With r²SCAN+rVV10, we obtain for InGaAsP (R3m) (at 600 K) a phonon thermal conductivity along the a axis of 9.5 W/(m·K), a b-direction phonon thermal conductivity k_ph of 9.5 W/(m·K) and a c-axis phonon thermal conductivity k_ph of 8.6 W/(m·K).
Calculations on NiInSn3 (C2/m) with r2SCAN meta-GGA yield a Ni-site V_zz of 0.40 ×10²¹ V/m², a η_Q(Ni) of 0.79, a Ni quadrupolar coupling magnitude of 1.57 MHz, a highest pure quadrupole resonance frequency of nickel of 0.861 MHz, an In-site V_zz of 11.7 ×10²¹ V/m² and a η_Q(In) of 0.84.
With PET-OMat-S (machine-learned potential), we obtain for Zn4TaNbN6 (C2) a polycrystalline shear modulus in the Voigt-Reuss-Hill approximation of 51.24 GPa, a Hill-averaged Young's modulus of 137.7 GPa, a Poisson's ratio (Hill) of 0.343, a longitudinal wave speed c_L in a polycrystal of 5.662 km s⁻¹, a transverse acoustic velocity v_T in polycrystalline form of 2.767 km s⁻¹ and a Debye temperature from elastic wave velocities of 395.5 K.
Calculations on Ba2MnO3F (P4/nmm) (T = 300 K) with r²SCAN+U yield a phonon thermal conductivity along the a axis of 4.0 W/(m·K), a b-direction phonon thermal conductivity k_ph of 4.0 W/(m·K) and a c-axis phonon thermal conductivity k_ph of 1.9 W/(m·K).
Calculations on Ba4AgBi3O12 (Im-3m) with r2SCAN meta-GGA yield a Fermi-level density of states g(E_F) in the presence of SOC of 0.08 per eV per atom.
Calculations on C7H7ClN2 (P-1) with r²SCAN+rVV10 yield a hole effective mass at 3° from the a axis of 0.86 m_e, a hole effective mass m_h* at 6° from [010] of 6.8 m_e and an effective mass of holes at 3° to the ab-plane normal of 7.4 m_e.
Calculations on Tl2AgVCl6 (C2/m) with r²SCAN+U+rVV10 yield a formation enthalpy of -1.19 eV per atom.
Calculations on the (010) surface of LiSnBr3 (P21/m) (8.6 Å film) with r2SCAN meta-GGA yield an average distance from each atom to its closest neighbor of 2.591 Å, a film thickness (nucleus to nucleus) of 7.303 Å and a minimum distance between any two atoms of 2.495 Å.
With vdW-DF2, we obtain for zinc-blende BeTe a lattice parameter along the a axis of 5.779 Å. Experiment gives BeTe (F-43m) a = 5.627 Å (zincblende).
With DFT (PBEsol), we obtain for CoPd5GeSi2 (Amm2) a lowest zone-centre optic mode frequency (negative when imaginary) of 50.16 1/cm, a λ_e-ph of 0.495 and an electron mean free path at 300 K of 4.354 nm.
With DFT (PBEsol), we obtain for Sc5AgS8 (F-43m) ((111) in-plane biaxial strain of +1%, no out-of-plane cell relaxation) a calculated electronic band gap of 1.30 eV.
Calculations on Pd4Ag (Immm) with r2SCAN meta-GGA yield a hyperbolic bandwidth of 0.00 eV and an avg. Im ε_inter for λ from 800 to 2500 nm of 51.
Calculations on Ba3ZnNp2O9 (P-3m1) with r²SCAN shifted to the HSE06 gap yield a calculated absorption onset relative to the band gap of 0.06 eV, a threshold energy for direct absorption of 10 per micrometer of 4.89 eV, an α_direct at λ = 589 nm of 0.00 per μm and a maximum theoretical PV efficiency for a 0.5-micrometer-thick absorber (direct absorption only) of 8.0 %.
With r²SCAN+rVV10, we obtain for Zn2SiO4(21-31) [R-3] with a V2AlC(0001) [P6_3/mmc] overlayer a closest atomic contact across the interface of 1.89 Å and an interface dipole of 0.715 eV.
Calculations on CoCr2TiO6 (R3) with r²SCAN+U yield a B_0 of 216 GPa.
Calculations on double perovskite Cs2LiLuCl6 with r²SCAN+rVV10 yield a ⟨q_Bader⟩(Cs) of 0.87 e, a ⟨q_Bader⟩(Li) of 0.92 e, a ⟨q_Bader⟩(Lu) of 2.13 e and a ⟨q_Bader⟩(Cl) of -0.80 e.
Calculations on Mg2PdPt3Si4 (P-4m2) with r2SCAN meta-GGA yield a Pt–Si nearest-neighbor distance of 2.36 Å, a Pd–Si nearest-neighbor distance of 2.45 Å and a Mg–Si nearest-neighbor distance of 2.97 Å.
With HSE06 hybrid DFT, we obtain for Co2P2O7 (P-1) a calculated smallest valence-to-conduction band separation at the same k-point of 4.95 eV.
With r²SCAN+rVV10, we obtain for ScTaS4 (C2/m) a modulus of rigidity (G) of 27.4 GPa, a Young's modulus of elasticity of 66.4 GPa, a Poisson's ratio ν of 0.21, a ρ of 4.62 g/cm^3, a bulk modulus of 30.4 GPa and a universal anisotropy index A^U of 4.7.
Calculations on Ti3VAl2N2 (P3m1) with r2SCAN meta-GGA yield a largest site-resolved magnetic moment of 0.71 μ_B, a μ_0M_s of 0.00 T, an unsigned degree of spin polarisation at E_F of 0.00 % and an energy of the lowest non-ferromagnetic order relative to the ferromagnetic state of -13 meV per magnetic atom.
Calculations on La3Si3Cl2 (C2/m) with HSE06 with spin–orbit coupling yield an undoped Seebeck coefficient at 300 K of -3 μV/K, an undoped Seebeck coefficient at 600 K of -12 μV/K and an undoped Seebeck coefficient at 900 K of -22 μV/K.
Calculations on CsRbCuF6 (C2) with r2SCAN meta-GGA yield an average electron effective mass of 26.00 m_e.
Calculations on Mn6Co5Ni (Immm) with r2SCAN meta-GGA yield a resistivity–mean free path product along the worst axis of 12.9 ×10⁻¹⁶ Ω m² and a spin polarization of the current of 72 %.
Calculations on Zr5Si4 (P4_12_12) with r²SCAN with the coupling to phonons yield a r2SCAN Sommerfeld coefficient of 15.44 mJ/(mol K²).